First-principles data

CdI2-type HfSe₂ (-1.5% biaxial strain in the (0001) plane) was studied in MACE-MPA-0+D3(BJ) (machine-learned potential), where its minimum optical phonon frequency ω_min at the Γ point (imaginary modes negative) equals 127.7 1/cm.
Within rev-vdW-DF2, TiGe₃ (I4/mmm, No. 139) is found to have a minimum optical phonon frequency ω_min at the Γ point (imaginary modes negative) of 43.84 1/cm.
Within GGA-PBEsol, InAlO3 (R3m) (-0.5% biaxial strain in the (0001) plane) is found to have a minimum optical phonon frequency ω_min at the Γ point (imaginary modes negative) of 179.6 1/cm, a directionally averaged lattice thermal conductivity κL at 300 K of 28.06 W/mK, a κL (⊥ c, 300 K) of 30.50 W/mK, a κL along the c axis at 300 K of 23.17 W/mK and an average lattice thermal conductivity of the isotopically pure crystal at 300 K of 28.11 W/mK.
HfTiCAs (P3m1, No. 156) was studied in PET-MAD-S 1.6 (machine-learned potential), where its minimum optical phonon frequency ω_min at the Γ point (imaginary modes negative) equals 143.3 1/cm.
As measured, unstrained LiAlO2 (P41212) has a thermal conductivity of 13.5 W/(m K) (300 K, experimental value quoted from Ortiz et al.). Within GGA-PBEsol, α-LiAlO2 (R-3m) (-1.5% uniaxial strain along [0001]) is found to have a minimum optical phonon frequency ω_min at the Γ point (imaginary modes negative) of 268.4 1/cm, a directionally averaged lattice thermal conductivity κL at 300 K of 24.77 W/mK, a κL (⊥ c, 300 K) of 31.75 W/mK, a κL along the c axis at 300 K of 10.82 W/mK and an average lattice thermal conductivity of the isotopically pure crystal at 300 K of 25.86 W/mK.
Within GGA-PBEsol, antifluorite Na2Se (Fm-3m) is found to have a minimum optical phonon frequency ω_min at the Γ point (imaginary modes negative) of 157.5 1/cm, a directionally averaged lattice thermal conductivity κL at 300 K of 4.192 W/mK and an average lattice thermal conductivity of the isotopically pure crystal at 300 K of 4.236 W/mK.
ordered Hf₀.₅Zr₀.₅NbN₂ (Cmmm, No. 65) was studied in PET-OMat-S (machine-learned potential), where its minimum optical phonon frequency ω_min at the Γ point (imaginary modes negative) equals -47.21 1/cm.
Within r²SCAN, NbHf₂CN₂ (P3̄m1, No. 164) is found to have a minimum optical phonon frequency ω_min at the Γ point (imaginary modes negative) of 115.2 1/cm.
AlScIn2N4 (I-4m2) was studied in MACE-MPA-0 (machine-learned potential), where its minimum optical phonon frequency ω_min at the Γ point (imaginary modes negative) equals -214.0 1/cm.
Within GGA-PBEsol, Zr₂HfPb₃O₉ (P3m1, No. 156) is found to have a minimum optical phonon frequency ω_min at the Γ point (imaginary modes negative) of 29.26 1/cm, a one-third of the trace of the high-frequency dielectric tensor of 5.992, a direction-averaged n(0) of 2.448 and a birefringence (ne − no) of -0.052.
PtK₂ (Fm3̄m, No. 225) was studied in GGA-PBEsol, where its minimum optical phonon frequency ω_min at the Γ point (imaginary modes negative) equals 94.32 1/cm, its directionally averaged lattice thermal conductivity κL at 300 K equals 1.993 W/mK and its average lattice thermal conductivity of the isotopically pure crystal at 300 K equals 2.000 W/mK.
Within PET-OMat-S (machine-learned potential), IrRhAl2 (P3m1) is found to have a minimum optical phonon frequency ω_min at the Γ point (imaginary modes negative) of 68.50 1/cm.
WSiC₂ (R3m, No. 160) was studied in MACE-MPA-0 (machine-learned potential), where its minimum optical phonon frequency ω_min at the Γ point (imaginary modes negative) equals 151.5 1/cm.
In the lab, unstrained Ti (P63/mmc) shows a resistivity of 48 μΩ cm (single crystal, along c, 273 K). In the lab, unstrained Ti (hcp, P63/mmc) shows an electron–phonon coupling constant of 0.38. In the lab, unstrained Ti (α, hexagonal close-packed, P63/mmc) shows a resistivity of 45.35 μΩ cm (single crystal, in the basal plane, 298 K). alpha-Ti (-0.8% biaxial strain in the (0001) plane) was studied in r²SCAN, where its minimum optical phonon frequency ω_min at the Γ point (imaginary modes negative) equals 144.2 1/cm, its phonon contribution to the basal-plane electrical resistivity at 300 K equals 44.58 μΩ cm, its c-axis ρe-ph at 300 K equals 42.22 μΩ cm, its electron-phonon coupling parameter equals 0.521 and its electron mean free path λ (300 K) equals 3.091 nm.
AlRuTi₂ (P4/mmm, No. 123) was studied in r²SCAN, where its minimum optical phonon frequency ω_min at the Γ point (imaginary modes negative) equals 171.5 1/cm, its phonon contribution to the basal-plane electrical resistivity at 300 K equals 43.04 μΩ cm, its c-axis ρe-ph at 300 K equals 76.76 μΩ cm, its electron-phonon coupling parameter equals 0.513 and its electron mean free path λ (300 K) equals 2.806 nm.
Within GGA-PBEsol, ordered Sc₀.₅Al₀.₅N (R3̄m, No. 166) (+0.8% biaxial strain in the (0001) plane) is found to have a minimum optical phonon frequency ω_min at the Γ point (imaginary modes negative) of 213.4 1/cm, a directionally averaged lattice thermal conductivity κL at 300 K of 22.99 W/mK, a κL (⊥ c, 300 K) of 22.73 W/mK, a κL along the c axis at 300 K of 23.51 W/mK and an average lattice thermal conductivity of the isotopically pure crystal at 300 K of 22.99 W/mK.
Experimentally, Si3N4 (P63/m) has a thermal conductivity of 29 W/(m K) (ceramic, hot-pressed sintered body), a thermal conductivity of 69 W/(m K) (in the basal plane, 300 K) and a thermal conductivity of 180 W/(m K) (β, along c, individual grain in sintered ceramic, thermoreflectance microscopy). Within GGA-PBEsol, β-Si₃N₄ (started as P63) is found to have a minimum optical phonon frequency ω_min at the Γ point (imaginary modes negative) of 174.3 1/cm, a directionally averaged lattice thermal conductivity κL at 300 K of 155.9 W/mK, a κL (⊥ c, 300 K) of 103.9 W/mK, a κL along the c axis at 300 K of 259.9 W/mK and an average lattice thermal conductivity of the isotopically pure crystal at 300 K of 162.8 W/mK.
Experimentally, unstrained NbB2 (P6/mmm) has an electron–phonon coupling constant of 0.36 (polycrystal, by McMillan's formula, McMillan formula from calorimetric Tc and Debye temperature). Within r²SCAN, AlB2-type NbB2 (P6/mmm) (+1% uniaxial strain along [11-20]) is found to have a minimum optical phonon frequency ω_min at the Γ point (imaginary modes negative) of 413.9 1/cm, an electron-phonon coupling parameter of 0.820 and an electron mean free path λ (300 K) of 6.692 nm.
Within PET-OMat-S (machine-learned potential), Ag₂KBN₂ (I4/mmm, No. 139) is found to have a minimum optical phonon frequency ω_min at the Γ point (imaginary modes negative) of -34.30 1/cm.
Within SevenNet-l3i5 (machine-learned potential), HfZrC (R3m, No. 160) is found to have a minimum optical phonon frequency ω_min at the Γ point (imaginary modes negative) of 131.7 1/cm.
Within vdW-DF2, tetragonal BaO₂ (I4/mmm, No. 139) (+2.4% biaxial strain in the (001) plane) is found to have a minimum optical phonon frequency ω_min at the Γ point (imaginary modes negative) of 43.26 1/cm.
Within MACE-MPA-0 (machine-learned potential), NbRu2IrO8 (Imm2) is found to have a minimum optical phonon frequency ω_min at the Γ point (imaginary modes negative) of 83.16 1/cm.
Within r²SCAN, Nb₂TiCN₂ (P6̄m2, No. 187) is found to have a minimum optical phonon frequency ω_min at the Γ point (imaginary modes negative) of 135.0 1/cm.
Within SevenNet-l3i5 (machine-learned potential), Ni₂Mn (I4/mmm, No. 139) (remark: not the ground state) is found to have a minimum optical phonon frequency ω_min at the Γ point (imaginary modes negative) of 179.3 1/cm.
Within PET-MAD-S 1.6 (machine-learned potential), AlRuWTi (F4̄3m, No. 216) is found to have a minimum optical phonon frequency ω_min at the Γ point (imaginary modes negative) of 121.6 1/cm.
Within r²SCAN, cubic ReO₃ (Pm3̄m, No. 221) is found to have a minimum optical phonon frequency ω_min at the Γ point (imaginary modes negative) of 358.9 1/cm, an electron-phonon coupling parameter of 0.216 and an electron mean free path λ (300 K) of 24.35 nm.
Within LDA, CuCaSe₂ (P4/mmm, No. 123) is found to have a minimum optical phonon frequency ω_min at the Γ point (imaginary modes negative) of -65.61 1/cm.
Within PET-OMAD-S (machine-learned potential), ordered In₀.₅Al₀.₅Sb (P3m1, No. 156) (on the lattice of GaAlSb2) is found to have a minimum optical phonon frequency ω_min at the Γ point (imaginary modes negative) of 24.45 1/cm.
ZnCdBeTe₃ (P3m1, No. 156) was studied in GGA-PBEsol, where its minimum optical phonon frequency ω_min at the Γ point (imaginary modes negative) equals 30.85 1/cm.
antifluorite Li₂O (-2% biaxial strain in the (001) plane) was studied in GGA-PBEsol, where its minimum optical phonon frequency ω_min at the Γ point (imaginary modes negative) equals 475.3 1/cm, its directionally averaged lattice thermal conductivity κL at 300 K equals 25.61 W/mK, its κL (⊥ c, 300 K) equals 25.15 W/mK, its κL along the c axis at 300 K equals 26.52 W/mK and its average lattice thermal conductivity of the isotopically pure crystal at 300 K equals 26.62 W/mK.
GaHf₂ (I4/mcm, No. 140) was studied in GGA-PBEsol, where its minimum optical phonon frequency ω_min at the Γ point (imaginary modes negative) equals 79.25 1/cm.
Within LDA, ordered Hf₀.₂₅Zr₀.₇₅S₂ (P4̄3m, No. 215) is found to have a minimum optical phonon frequency ω_min at the Γ point (imaginary modes negative) of 19.86 1/cm.